Task: estimate the DFT-HSE06 result for LaCaRbCl6 (P-31c).
Answer: theoretical band gap E_g 6.8 eV

Task: estimate the r2SCAN+rVV10 result for elemental cadmium (R-3m).
Answer: theoretical band gap E_g 0.0 eV
When Cd (P63/mmc) is measured, the band gap is 0 eV (a metal, no gap).